First-principles data

PET-OMat-S (machine-learned potential) predicts that B2AsSb in R3m has a volume per atom of 16.2 Å3/atom. PBE gives rock-salt BaS in Fm-3m a hole effective mass (harmonic mean over directions) of 0.582 m₀. HSE06 gives BaZnInP2 in R-3m a calculated band gap of 1.07 eV. r²SCAN predicts that Fe2Ga5 in I4/mmm has a transport spin polarization for the optimal current direction of 0.0 %, a largest altermagnetic splitting between spin-up and spin-down bands of 0.00 eV, an average altermagnetic spin splitting of 0.000 eV and a stabilization energy of the best altermagnetic state over the best non-altermagnetic state of -170.3 meV per magnetic atom. In experiments on Cs2SnCl6 (Fm-3m), the optical gap is 4.89 eV (powder, diffuse reflectance). PBE gives vacancy-ordered double perovskite Cs2SnCl6 a calculated E_g^dir of 2.65 eV. As measured, PbIF (P4/nmm) has a volume of 26.33 Å³/atom (293 K, diffraction). r²SCAN gives PbIF in Pnma a volume per atom of 27.9 Å3/atom. r2SCAN+rVV10 predicts that W2Mo2O11Cl2 in C2 has a heat of formation of -2.04 eV per atom. PBE+D3(BJ) predicts that ordered In0.75Ga0.25Sb in P3m1 has a calculated band gap of 0.00 eV.